Calculated properties

r²SCAN predicts that a Zn5PdY6(0 0 1) slab (space group #71) (outermost layer Y2PdZn, subsurface Y2Zn2) has a work function of 3.5 eV. r2SCAN+rVV10 gives an isolated Zn solute atom in Bi5HfLa3 (space group #193) (remark: it replaces Hf) a dissolution energy at saturation of 0.93 eV and a volume change of the host lattice of -1.9 Å³ per solute atom. PBEsol gives YS (space group #225) (constrained to the LaS lattice) a density of states within about 0.2 eV of the Fermi energy of 0.562 states/eV per atom, a mean magnitude of the group velocity on the Fermi surface of 7.302 10⁵ m/s, a Voigt–Reuss–Hill shear modulus of 25.00 GPa, a Young's modulus E in the Hill approximation of 62.27 GPa, a stiffness matrix element C11 of 96.54 GPa and a stiffness matrix element C12 of 12.87 GPa. In the lab, unstrained YS (Fm-3m) shows a Young's modulus of 125.5 GPa (single crystal, isotropic average of ultrasonic single-crystal elastic constants), a C11 of 250 GPa and a C12 of 20 GPa. In the lab, unstrained YS (NaCl type, Fm-3m) shows a shear modulus of 48.88 GPa (polycrystal). r2SCAN+rVV10 gives AgCaSb (space group #11) a silver 4d occupation number per atom of 9.9, an occupied Ag 4d band centre relative to the VBM of -5.45 eV, an antimony 5s occupation number per atom of 1.7, an occupied Sb 5s band centre relative to the VBM of -10.03 eV, an antimony 5p occupation number per atom of 4.6 and an occupied Sb 5p band centre relative to the VBM of -2.98 eV.